DFT results

Compound & Symmetry & Case & Method & Atomic volume [Å^3/atom] & measured \\
\hline
cubic Ag$_{15}$P$_{4}$S$_{16}$Cl$_{3}$ & I$\bar{4}$3d & (110) in-plane biaxial strain of -3% & HSE06 & 21.7 & unstrained Ag15P4S16Cl3 (I-43d): volume = 21.49 Å³/atom (diffraction) \\
monoclinic Cd$_{2}$HgZnTe$_{4}$ & Pm & - & MACE-MPA-0 (machine-learned potential) & 34.9 & - \\
cubic Tl$_{2}$CdZnF$_{6}$ & Fm$\bar{3}$m & - & HSE06 & 15.9 & - \\
LiNbO2 & P63/mmc & - & HSE06 & 9.4 & volume = 9.66 Å³/atom (diffraction) \\
orthorhombic CsHO & Cmc2$_{1}$ & - & PBEsol & 17.5 & - \\
rhombohedral FrKH$_{2}$ & R$\bar{3}$m & - & r²SCAN+rVV10 & 27.3 & - \\
Ba7Mo4O19 & C2/m & - & r²SCANh & 14.7 & - \\
orthorhombic Rb$_{3}$AuBr$_{2}$ & Immm & - & PBEsol & 40.4 & - \\
TlBiO2 & Cm & - & rev-vdW-DF2 & 18.7 & - \\
CdSiSbAs & I212121 & - & r²SCAN & 27.1 & - \\
trigonal Ba$_{2}$SrScTi$_{2}$O$_{9}$ & P$\bar{3}$m1 & - & LDA & 12.5 & - \\
tetragonal Sr$_{2}$RhAg$_{3}$Sn$_{4}$ & P$\bar{4}$m2 & - & r²SCAN & 24.7 & - \\
tetragonal Ag$_{2}$MgSiO$_{4}$ & I$\bar{4}$ & under 2 GPa pressure & r²SCAN & 12.7 & - \\
Na2Ru(NO)(NO2)4(OH)·2H2O & C2/m & - & r²SCAN & 11.6 & - \\
tetragonal Sc$_{4}$TcTl$_{3}$ & P4/mmm & - & r²SCAN & 21.4 & - \\
orthorhombic BaSr$_{6}$Mg$_{6}$ & Immm & - & r²SCAN & 40.0 & - \\
hexagonal Bi$_{2}$Ge$_{2}$Te$_{5}$ & - & - & r²SCAN+rVV10 & 31.1 & - \\
trigonal PdNiAgIn$_{2}$ & P3m1 & under 8 GPa pressure & LDA & 16.3 & - \\
monoclinic MnFeB$_{8}$ & P2/m & - & SevenNet-0 (machine-learned potential) & 7.2 & - \\
cubic perovskite BaMoO$_{3}$ & Pm$\bar{3}$m & - & LAK & 13.7 & - \\
hexagonal Hf$_{6}$NiBi$_{2}$ & P$\bar{6}$2m & - & PBEsol & 20.8 & - \\
rhombohedral TiCrC$_{2}$ & R$\bar{3}$m & - & r²SCAN & 9.4 & - \\
tetragonal Sr$_{3}$NiN$_{2}$O & P4/mmm & (001) in-plane biaxial strain of +0.75% & CHGNet 0.3.0 (machine-learned potential) & 18.5 & - \\
cubic TiNb$_{3}$C$_{3}$ & Pm$\bar{3}$m & - & PBEsol & 12.0 & - \\